Simulation summary

| formula | space group | system | method | remark | result | lab value |
|---|---|---|---|---|---|---|
| InGeTe2 | R-3m | +3% biaxial strain in the (0001) plane | HSE06 hybrid DFT | - | calculated E$_{gap}$ 0.00 eV | - |
| PbCdSnS$_3$ | #156 | - | PET-OMAD-S (machine-learned potential) | - | frequency of the lowest Γ-point optical mode (negative values denote imaginary frequencies) 53.08 cm-1 | - |
| CsIn2SbSe2 | P-4m2 | elements: metals | r2SCAN+rVV10 | - | lowest formation energy of an A$_B$ + B$_A$ antisite defect pair 2.05 eV | - |
| ZnIn$_2$Se$_4$ | #160 | biaxial ε$_∥$ = +3%, (0001) plane | rev-vdW-DF2 | - | mean atomic volume 27.7 Å^3/atom | unstrained ZnIn2Se4 (I-4): volume 26.60 Å³/atom (diffraction) |
| WSeS | P-3m1 | S on W's site, in the growth that favours it most | r2SCAN+rVV10 with HSE06 band edges | - | defect formation energy at the valence band maximum (q = +2) 4.60 eV; defect formation energy at the valence band maximum (q = +1) 4.25 eV; defect formation energy at the valence band maximum (q = 0) 4.00 eV; defect formation energy at the valence band maximum (q = -1) 4.76 eV; defect formation energy at the valence band maximum (q = -2) 6.11 eV | - |
| WC-type NbN | #187 | Si interstitial defect ($\mathrm{Si_{i}}$) | r2SCAN meta-GGA | - | single-atom silicon binding energy in the host -8.57 eV; volume change on inserting one Si atom 14.8 Å^3; change in total magnetic moment of the cell on adding one Si atom 0.00 Bohr magnetons | - |
| ordered Hg$_{0.4}$Zn$_{0.6}$S | #160 | +1% axial strain in the [11-20] direction | DFT (PBEsol) | - | calculated E$_{gap}$ 0.51 eV | - |
| YbMnSb$_2$ | #129 | udud magnetic order | DFT (PBEsol) | 4f moments left out | near-Fermi-level density of states (DOS, window half-width ≈ 0.4 eV) 0.703 states/eV per atom; max. atomic spin moment m$_s$ 3.120 Bohr magnetons | YbMnSb2 (orthorhombic Pnma): ordered moment 3.17 μB (single crystal, for Mn, single-crystal neutron diffraction) |
| SrNi$_2$F$_8$ | #5 | - | r2SCAN+U | - | mean vibrational wavenumber of the Sr sublattice 116 cm-1; mean vibrational wavenumber of the Ni sublattice 323 cm-1; mean vibrational wavenumber of the F sublattice 316 cm-1 | - |
| Li$_2$BaCaAs$_2$ | #164 | - | r2SCAN meta-GGA | - | formation energy per atom -1.21 eV atom⁻¹ | - |
| CaNiRhP$_2$ | #139 | - | r2SCAN meta-GGA | - | σ$_{abs}$/V for a small spherical nanoparticle in water at λ = 400–700 nm 18 μm²/μm³; σ$_{abs}$/V for a small spherical nanoparticle in water at λ = 700–1350 nm 5.3 μm²/μm³ | - |
| D022 VAl$_3$ | #139 | -0.8% axial strain in the [100] direction | DFT-LDA | - | calculated E$_{gap}$ 0.00 eV | - |
| Hg$_3$PaTe$_2$Cl$_6$ | #14 | - | r2SCAN+rVV10 | - | average net Bader charge per Hg atom 0.38 e; average net Bader charge per Pa atom 2.49 e; average net Bader charge per Te atom 0.21 e; average net Bader charge per Cl atom -0.67 e | - |
| I4$_1$/amd YSi$_2$(103) on C2/m TaAs$_2$(10-1) | - | - | r2SCAN+rVV10 | - | W$_{sep}$ 1.19 J m-2; shortest interatomic distance across the interface 2.35 Å; contact potential difference V$_{CPD}$ -0.706 eV | - |
| Pb$_2$Te$_3$ | #1 | - | HSE06 hybrid DFT | - | calculated E$_{gap}$ 1.05 eV | - |
| CdBeO$_2$ | #122 | (102) face, O termination above Cd$_2$Be$_2$O$_2$ | r2SCAN meta-GGA | - | surface energy σ 1.11 J m-2 | - |
| delafossite PrCuO$_2$ | - | hole transport | r2SCAN with spin–orbit coupling | - | Seebeck coefficient at 300 K and a carrier concentration of 1e+18 cm⁻³ 665 μV/K; Seebeck coefficient at 300 K and a carrier concentration of 1e+19 cm⁻³ 469 μV/K; Seebeck coefficient at 300 K and a carrier concentration of 1e+20 cm⁻³ 289 μV/K; Seebeck coefficient at 300 K and a carrier concentration of 1e+21 cm⁻³ 180 μV/K | - |
| cristobalite-type AlPO4 | I-4 | +1.5% uniaxial strain along [100] | DFT (PBEsol) | - | frequency of the lowest Γ-point optical mode (negative values denote imaginary frequencies) 104.1 cm-1 | - |
| RaMn2F6 | P-31m | - | r2SCAN+U | - | hole effective mass in the ab plane 8.8 mₑ | - |
| AgAlTe$_2$ | #31 | (110) face, film thickness 7.9 Å | HSE06 hybrid DFT | - | surface ionization potential (IP) 5.99 eV | - |
| Ba$_2$Mg$_2$Bi$_3$ | #12 | - | r2SCAN+rVV10 shifted to the HSE06 gap | - | calculated E$_{onset}$ − E$_g$ 0.41 eV; direct absorption onset at α = 10 μm⁻¹ 1.35 eV; linear absorption coefficient (direct transitions, 589 nm) 17 per μm; limiting efficiency of a 0.5-micrometre-thick solar cell based on the direct absorption spectrum 9.6 % | - |
| α-V$_2$O$_5$ | #59 | substitutional Co on the vanadium site ($\mathrm{Co_{V}}$) | r2SCAN+rVV10 with HSE06 band edges | further charges may be stable | (0/-) acceptor level above the valence band 2.09 eV; (0/-) acceptor level below the conduction band 1.18 eV | - |
| OsOF5 | Pnma | - | r2SCAN+rVV10 | - | 5d-projected electron count per Os site in the occupied bands 4.6; occupied Os 5d band centre relative to the VBM -6.45 eV; 2p-projected electron count per O site in the occupied bands 4.2; occupied O 2p band centre relative to the VBM -4.19 eV; 2p-projected electron count per F site in the occupied bands 5.4; occupied F 2p band centre relative to the VBM -3.64 eV | - |
| MgPd4Al3 | P4/mmm | - | r2SCAN meta-GGA | - | main component V$_{zz}$ of the EFG tensor at Mg -0.15 ×10²¹ V/m²; EFG asymmetry parameter η at the Mg site 0.00; magnitude of the Mg quadrupole coupling constant 0.703 MHz; highest ν$_{NQR}$(Mg) 0.211 MHz; main component V$_{zz}$ of the EFG tensor at Pd -0.55 ×10²¹ V/m²; EFG asymmetry parameter η at the Pd site 0.58 | - |